Q: What does r2SCAN+rVV10 give for tetragonal potassium gold telluride KAuTe2 in P4/mbm?
A: The energy above hull is 0.0 meV/atom, the cohesive energy is 3.02 eV/atom, the density is 6.24 g/cm³ and the formation energy with spin-orbit coupling is -0.579 eV/atom.

Q: What does r2SCAN+rVV10 give for rhombohedral rubidium yttrium actinium sulfide Rb4YAc3S8 in R-3m?
A: The energy above hull is 19 meV/atom, the cohesive energy is 4.90 eV/atom, the density is 4.56 g/cm³ and the formation energy with spin-orbit coupling is -2.163 eV/atom.

Q: What does SevenNet-l3i5 (machine-learned potential) give for Rh3Sn in I4/mmm (-1% biaxial strain in the (100) plane)?
A: The volume is 15.6 Å³/atom.

Q: What does r2SCAN+U shifted to the HSE06 gap give for RbWO(P2O7) in P21/c?
A: The refractive index at 589 nm (along b) is 1.70, the refractive index at 589 nm (at 11° from a) is 1.70 and the refractive index at 589 nm (at 12° from c) is 1.80.

Q: What does r2SCAN+rVV10 give for cubic Ir-Bi compound IrBi3 in Im-3?
A: The states at the Fermi level is 0.043 per eV per atom.

Q: What does DFT (r2SCAN) give for monoclinic Fe-Pt-Ni compound Fe2Pt2Ni7 in C2/m?
A: The magnetic moment is 1.06 μB/atom.

Task: estimate the rVV10 result for COTe in R3m (+2% uniaxial strain along [11-20]).
Answer: volume 26.5 Å³/atom

Q: What does r2SCAN+D4 give for In replacing Cd (In_Cd) (site 1 of 3) in monoclinic ordered Cd0.75Zn0.25Te in Pm (1 in every 12 substituted) (remark: doubtful: the moment doesn't fit the electron count, so bands are partly filled on this k-mesh)?
A: The net spin moment of the cell is 0.750 μB and the largest spin moment on one atom is 0.178 μB.

Q: What does DFT-PBEsol give for tetragonal hafnium titanium ruthenium nitride HfTiRuN3 in I4mm (remark: without LO-TO splitting)?
A: The highest zone-center phonon is 685 cm-1.

Task: estimate the MS2 result for half-Heusler TaIrSn (remark: doubtful: it includes the strain energy of another functional's geometry).
Answer: formation energy -0.53 eV/atom

Q: What does DFT (r2SCAN) give for monoclinic Bi2Ge2O7 in C2/m (remark: elastically unstable)?
A: The elastic constant (C11) is 256 GPa, the elastic constant (C12) is 53.3 GPa, the elastic constant (C13) is 98.6 GPa, the elastic constant (C22) is 70.2 GPa, the elastic constant (C23) is 68.7 GPa and the elastic constant (C33) is 155 GPa.

Task: estimate the DFT (r2SCAN) result for orthorhombic lead holmium copper selenide PbHoCuSe3 in Pnma.
Answer: bulk over shear modulus 2.02, longitudinal sound speed 3.36 km/s, transverse sound speed 1.84 km/s, mean sound speed 2.05 km/s, Debye temperature 211 K and minimum lattice thermal conductivity 0.47 W/(m K)

Task: estimate the DFT (r2SCAN) result for orthorhombic iron uranium selenide FeUSe3 in Cmcm.
Answer: hole mass (along b) 2.3 m_e, hole mass (along c) 4.3 m_e and hole mass (along a) 5.4 m_e

Task: estimate the r2SCAN+rVV10 result for monoclinic Ba6Po5Se in C2/m.
Answer: mean Bader charge (Ba) 1.39 e, mean Bader charge (Po) -1.37 e and mean Bader charge (Se) -1.47 e

Q: What does r2SCAN+U give for PbCu2O4 in I41/a?
A: The magnetic moment is 0.00 μB/atom.

Task: estimate the hybrid DFT (HSE06) result for SrZn2N2 in P-3m1.
Answer: theoretical band gap 1.65 eV
Experimentally, it has a band gap of 1.6 eV (powder).